Simulation summary

Mg2Ge2As3P in No. 5; r²SCAN; K/G 2.03; speed of sound (longitudinal) 5.15 km/s; transverse sound velocity 2.81 km/s; mean sound velocity vm 3.13 km/s; Debye temp. 324 K; κph,min 0.72 W/m·K
LaGeF in No. 63; r²SCAN (remark: metallic, and in good metals electrons carry most of the heat); K/G 1.78; speed of sound (longitudinal) 4.90 km/s; transverse sound velocity 2.78 km/s; mean sound velocity vm 3.09 km/s; Debye temp. 340 K; κph,min 0.79 W/m·K
yttrium gold oxide (YAuO) in No. 129; r²SCAN (remark: metallic, and in good metals electrons carry most of the heat); K/G 3.00; speed of sound (longitudinal) 3.88 km/s; transverse sound velocity 1.86 km/s; mean sound velocity vm 2.10 km/s; Debye temp. 239 K; κph,min 0.62 W/m·K
La3WO6Cl3 in No. 176; r²SCAN; K/G 1.87; speed of sound (longitudinal) 5.15 km/s; transverse sound velocity 2.88 km/s; mean sound velocity vm 3.20 km/s; Debye temp. 377 K; κph,min 0.95 W/m·K
Sc2VPd9 intermetallic in No. 123; r²SCAN (remark: metallic, and in good metals electrons carry most of the heat); K/G 2.26; speed of sound (longitudinal) 5.17 km/s; transverse sound velocity 2.73 km/s; mean sound velocity vm 3.05 km/s; Debye temp. 366 K; κph,min 0.96 W/m·K
yttrium zinc germanide (Y3Zn3Ge) in No. 44; r²SCAN (remark: metallic, and in good metals electrons carry most of the heat); K/G 1.63; speed of sound (longitudinal) 4.78 km/s; transverse sound velocity 2.78 km/s; mean sound velocity vm 3.08 km/s; Debye temp. 326 K; κph,min 0.73 W/m·K
NiP2Se6 in C2; r2SCAN+rVV10; K/G 1.88; speed of sound (longitudinal) 3.06 km/s; transverse sound velocity 1.71 km/s; mean sound velocity vm 1.90 km/s; Debye temp. 198 K; κph,min 0.44 W/m·K
Mn2Pd3Pt3 in Pmmm; r²SCAN (remark: metallic, and in good metals electrons carry most of the heat); K/G 2.79; speed of sound (longitudinal) 4.46 km/s; transverse sound velocity 2.20 km/s; mean sound velocity vm 2.47 km/s; Debye temp. 299 K; κph,min 0.81 W/m·K
La21Fe8C12Bi7 in No. 225; r²SCAN (remark: metallic, and in good metals electrons carry most of the heat); K/G 1.55; speed of sound (longitudinal) 3.99 km/s; transverse sound velocity 2.35 km/s; mean sound velocity vm 2.61 km/s; Debye temp. 269 K; κph,min 0.58 W/m·K
YZnSbO in No. 129; r²SCAN; K/G 2.42; speed of sound (longitudinal) 4.29 km/s; transverse sound velocity 2.21 km/s; mean sound velocity vm 2.48 km/s; Debye temp. 274 K; κph,min 0.67 W/m·K
MnFe4Zn in P-3m1; r²SCAN (remark: metallic, and in good metals electrons carry most of the heat); K/G 2.46; speed of sound (longitudinal) 5.10 km/s; transverse sound velocity 2.62 km/s; mean sound velocity vm 2.93 km/s; Debye temp. 378 K; κph,min 1.1 W/m·K
La2AgSn intermetallic in No. 11; r²SCAN (remark: metallic, and in good metals electrons carry most of the heat); K/G 2.15; speed of sound (longitudinal) 3.56 km/s; transverse sound velocity 1.91 km/s; mean sound velocity vm 2.13 km/s; Debye temp. 202 K; κph,min 0.42 W/m·K
SrMg2Pt3 in P6/mmm; r²SCAN (remark: metallic, and in good metals electrons carry most of the heat); K/G 2.07; speed of sound (longitudinal) 4.08 km/s; transverse sound velocity 2.21 km/s; mean sound velocity vm 2.47 km/s; Debye temp. 274 K; κph,min 0.66 W/m·K
bixbyite Ga2O3; r²SCAN; K/G 2.24; speed of sound (longitudinal) 7.37 km/s; transverse sound velocity 3.90 km/s; mean sound velocity vm 4.36 km/s; Debye temp. 603 K; κph,min 1.8 W/m·K; vs lab value: Ga2O3 (C2/m): Debye temperature 562 K (single crystal, from elastic constants measured by resonant ultrasound spectroscopy)
strontium gallium oxide (SrGa12O19) in No. 186; r²SCAN; K/G 2.27; speed of sound (longitudinal) 6.98 km/s; transverse sound velocity 3.67 km/s; mean sound velocity vm 4.11 km/s; Debye temp. 561 K; κph,min 1.7 W/m·K
mercury zinc telluride (HgZnTe2) in No. 115; r2SCAN+rVV10; K/G 2.67; speed of sound (longitudinal) 3.21 km/s; transverse sound velocity 1.61 km/s; mean sound velocity vm 1.80 km/s; Debye temp. 170 K; κph,min 0.36 W/m·K
calcium hafnium sulfide (Ca2Hf3S8) in No. 12; r²SCAN; K/G 2.45; speed of sound (longitudinal) 4.47 km/s; transverse sound velocity 2.30 km/s; mean sound velocity vm 2.57 km/s; Debye temp. 265 K; κph,min 0.61 W/m·K
Ba3NiSn2O9 in P-3m1; r2SCAN+U; K/G 1.38; speed of sound (longitudinal) 5.61 km/s; transverse sound velocity 3.40 km/s; mean sound velocity vm 3.76 km/s; Debye temp. 470 K; κph,min 1.2 W/m·K
BaYZn3GaO7 in P63mc; r²SCAN; K/G 2.84; speed of sound (longitudinal) 5.82 km/s; transverse sound velocity 2.85 km/s; mean sound velocity vm 3.20 km/s; Debye temp. 397 K; κph,min 1.1 W/m·K